| Crystal | Space group | System | expt. | Method | Remark | Highest-frequency Γ mode without LO–TO splitting [cm^-1] |
|---|---|---|---|---|---|---|
| ZrSnS4 | I-4, tetragonal | - | - | PET-OMAD-S (machine-learned potential) | without LO-TO splitting | 367 |
| WSiC2 | P-4m2, tetragonal | - | - | SevenNet-0 (machine-learned potential) | without LO-TO splitting | 685 |
| hexagonal ReB2 | P63/mmc | - | - | r²SCAN | without LO-TO splitting | 800 |
| Cd2SSe | P3m1 | - | - | GGA-PBEsol | without LO-TO splitting | 263 |
| diamond cubic elemental silicon | Fd-3m, cubic | - | highest zone-centre phonon 520 cm⁻¹ (diamond cubic, single crystal, micro-Raman) | PET-OMAD-S (machine-learned potential) | without LO-TO splitting | 506 |
| 2H-SiC | P63mc | -1.5% biaxial strain in the (0001) plane | unstrained SiC (3-layer polytype, F-43m): highest zone-centre phonon 795 cm⁻¹ (Raman) | rSCAN | without LO-TO splitting | 863 |
| CdInAlO4 | R3m | - | - | PET-OMat-S (machine-learned potential) | without LO-TO splitting | 653 |
| LiBi2SbO6 | R3, rhombohedral | - | - | HSE | without LO-TO splitting | 675 |